Simulation summary

- GeBi4Te7 (#164), (0001) in-plane biaxial strain of -3%, no out-of-plane cell relaxation: DFT-HSE06 calculated smallest valence-to-conduction band gap at the same k-point 0.940 eV; vs lab value: unstrained GeBi4Te7 (P-3m1): band gap = 0.21 eV (electrical resistivity)
- Hf2TiS6 (#164), +1% isotropic strain within the (0001) plane: rev-vdW-DF2 calculated smallest valence-to-conduction band gap at the same k-point 0.582 eV
- SrMgO2 (#152): vdW-DF3-opt1 calculated smallest valence-to-conduction band gap at the same k-point 3.430 eV
- Sr2BiCl (R-3m): HSE12 calculated smallest valence-to-conduction band gap at the same k-point 1.339 eV, hole conductivity effective mass (directional harmonic mean) 0.416 mₑ
- Mg2ZnN2 (C2/m): TASK calculated smallest valence-to-conduction band gap at the same k-point 1.759 eV
- GaAl2As2Sb (#44), +3.6% isotropic strain within the (010) plane: DFT-HSE06 calculated smallest valence-to-conduction band gap at the same k-point 1.335 eV
- Al2GeSe (I-42d), at 4 GPa: evGW0@r2SCAN calculated smallest valence-to-conduction band gap at the same k-point 2.055 eV
- LiI (#164), uniaxial strain ε = -1% along [1-100]: vdW-DF2 calculated smallest valence-to-conduction band gap at the same k-point 3.868 eV; vs lab value: unstrained LiI (Fm-3m): band gap = 6.4 eV
- Ga2Te5 (#87): RS-DDH calculated smallest valence-to-conduction band gap at the same k-point 1.521 eV; vs lab value: Ga2Te5 (I4/m): smallest direct gap = 1.36 eV (film, optical absorption corrected for scattering)
- MgCN2 (#166), (0001) in-plane biaxial strain of +2%, no out-of-plane cell relaxation: DFT-HSE06 calculated smallest valence-to-conduction band gap at the same k-point 5.665 eV
- Ba2SH2 (#164), at 8 gigapascals: vdW-DF3-opt2 calculated smallest valence-to-conduction band gap at the same k-point 1.774 eV